With r2SCAN+rVV10, we obtain for Ag12SnTe7 in R-3 a volume of 24.2 Å³ per atom. With r2SCAN meta-GGA, we obtain for a cadmium dopant on an aluminum site in AlN a transition level above valence band (+1/0) of 0.02 eV and a transition level above valence band (0/-1) of 0.64 eV. With DFT (PBEsol), we obtain for CaZn2Si4As6 in P312 a net moment of 0.00 μB per atom. With r2SCAN meta-GGA, we obtain for Na2Dy2B2TeO10 in P21/c a mean electron mass of 0.71 electron masses. With r2SCAN meta-GGA, we obtain for SrTaNbIr2 in I-4m2 a bulk modulus of 142 GPa. With HSE06 hybrid DFT, we obtain for Ga9NAs8 in P31m a theoretical band gap of 0.40 eV. With r2SCAN meta-GGA, we obtain for ScSi2TaO8 in I-4 a hole mass (harmonic mean over directions) of 1.522 m_e. Calculations on BaPd2SnSb in P4/nmm with r2SCAN meta-GGA yield a plasma frequency of 4.56 eV, a rms Fermi velocity of 6.20 ×10⁵ m/s, a resistivity times mean free path of 15.3 ×10⁻¹⁶ Ω m², a lowest plasma frequency of 3.32 eV, a highest plasma frequency of 5.07 eV and a resistivity times mean free path along best axis of 12.6 ×10⁻¹⁶ Ω m². With r2SCAN meta-GGA, we obtain for YSc2SnB in P4/mmm a nearest neighbours (Sc–B) of 2.35 Å, a nearest neighbours (Y–B) of 2.48 Å and a nearest neighbours (Y–Sn) of 3.32 Å. Calculations on Sc2Ti4Al3C3 in C2/c with r2SCAN meta-GGA yield a shear modulus of 100 GPa, a Young's modulus of 238 GPa, a Poisson ratio of 0.19, a density of 3.74 g/cm³, a hydrostatic bulk modulus of 127 GPa and a universal anisotropy index of 0.09. With r2SCAN meta-GGA, we obtain for Mg3Cu4Al7 in C2/m an interband ε2 (0.5 eV) of 106, an interband ε2 (0.75 eV) of 72, an interband ε2 (1 eV) of 63, an interband ε2 (1.25 eV) of 49, an interband ε2 (1.5 eV) of 40 and an interband ε2 (2 eV) of 31. With OFR2, we obtain for Pd3WS3Se2 in Cm a volume of 18.7 Å³ per atom. With DFT (PBEsol), we obtain for CaIrO3 in P6322 (+0.5% (0001) biaxial strain) a volume of 13.5 Å³ per atom. In the lab, unstrained CaIrO3 (Cmcm) shows a volume of 11.30 Å³/atom (100 K, diffraction). With r2SCAN meta-GGA, we obtain for Mn6AlSi in P4/mmm a mean Bader basin volume (Mn) of 13.0 Å³, a mean Bader basin volume (Al) of 10.4 Å³ and a mean Bader basin volume (Si) of 15.9 Å³. Calculations on Cd on Hg's site in HgCd2S3 in Cc (in the growth that favours it most) with r2SCAN+rVV10 with HSE06 band edges yield a formation energy with Fermi level at valence band top (charge +2) of 0.89 eV and a formation energy with Fermi level at valence band top (charge 0) of -0.09 eV. With rVV10, we obtain for POF in P21 a theoretical band gap of 3.86 eV. With r2SCAN+rVV10, we obtain for the Gd2Sn2O7(110)/LiB3O5(100) interface a work of separation of 1.03 J/m², a shortest distance across of 1.43 Å and an interface dipole of -1.23 eV. With r2SCAN meta-GGA, we obtain for Ba2Ag5Ge3 in P-4m2 a plasma frequency of 3.58 eV, a rms Fermi velocity of 5.79 ×10⁵ m/s, a resistivity times mean free path of 24.3 ×10⁻¹⁶ Ω m², a lowest plasma frequency of 1.61 eV, a highest plasma frequency of 4.23 eV and a resistivity times mean free path along best axis of 17.8 ×10⁻¹⁶ Ω m². Calculations on VW2B2 in P4/mbm with r2SCAN meta-GGA yield a field gradient Vzz (V) of -1.33 ×10²¹ V/m², a field gradient's asymmetry (V) of 0.00, a quadrupole coupling size (V) of 1.67 MHz, a highest NQR line (V) of 0.358 MHz, a field gradient Vzz (W) of -6.61 ×10²¹ V/m² and a field gradient's asymmetry (W) of 0.20. With r2SCAN meta-GGA, we obtain for Ba2VN3 in Cmcm a field gradient Vzz (Ba) of 9.79 ×10²¹ V/m², a field gradient's asymmetry (Ba) of 0.34, a quadrupole coupling size (Ba) of 55.8 MHz, a highest NQR line (Ba) of 28.5 MHz, a field gradient Vzz (V) of -5.02 ×10²¹ V/m² and a field gradient's asymmetry (V) of 0.30. Calculations on ScLu3Zr2 in P-62m with SevenNet-l3i5 (machine-learned potential) yield a volume of 26.0 Å³ per atom. Calculations on NiCu2Al3 in Cmmm with DFT-LDA (remark: doubtful: it includes the strain energy of another functional's geometry) yield an energy of formation of -0.38 eV per atom. Calculations on LaRhSi in P21/c with r2SCAN meta-GGA yield a mean interband ε2 from 800 to 2500 nm of 28. With r2SCAN meta-GGA, we obtain for SrNiPtSi2 in I-4m2 a volume of 17.6 Å³ per atom. Calculations on RuPd3As2 in Ibam with r2SCAN meta-GGA yield a mean interband ε2 from 800 to 2500 nm of 28. Calculations on RuOCl2 in Immm with r2SCAN+rVV10 shifted to the HSE06 gap yield an onset of direct absorption at 10 per μm of 2.10 eV and an efficiency of an ideal solar cell 0.5 μm thick by direct absorption of 20.9 %. With r2SCAN meta-GGA, we obtain for the (310) surface of Tl2CdSnTe4 in I-42m a surface energy of 0.23 J/m². Calculations on Ba3Mg2Ag2Au4 in P-3m1 with r2SCAN meta-GGA yield a mean Bader basin volume (Ba) of 28.0 Å³, a mean Bader basin volume (Mg) of 10.3 Å³, a mean Bader basin volume (Ag) of 26.1 Å³ and a mean Bader basin volume (Au) of 39.9 Å³. With HSE06 + spin-orbit coupling, we obtain for Li2BaMg2Ge2 in R-3m a undoped Seebeck coefficient (300 K) of -55 μV/K, a undoped Seebeck coefficient (600 K) of -49 μV/K and a undoped Seebeck coefficient (900 K) of -46 μV/K. With r2SCAN + spin-orbit coupling, we obtain for CaAl2Si2-type BaMg2As2 in P-3m1 a undoped conductivity over relaxation time (a, 900 K) of 0.0036 ×10¹⁸ per Ω m s and a undoped conductivity over relaxation time (c, 900 K) of 0.0013 ×10¹⁸ per Ω m s. With r2SCAN meta-GGA, we obtain for Mg(ClO4)2 in P21/c a shear modulus of 22.1 GPa, a Young's modulus of 54.7 GPa, a Poisson ratio of 0.24, a density of 2.62 g/cm³, a hydrostatic bulk modulus of 32.1 GPa and a universal anisotropy index of 1.0. As measured, Mg(ClO4)2 (P21/c) has a density of 2.6 g/cm³ (298 K). Calculations on Pd5Si in C2/m with r2SCAN meta-GGA yield a mean Bader basin volume (Pd) of 15.5 Å³ and a mean Bader basin volume (Si) of 10.0 Å³.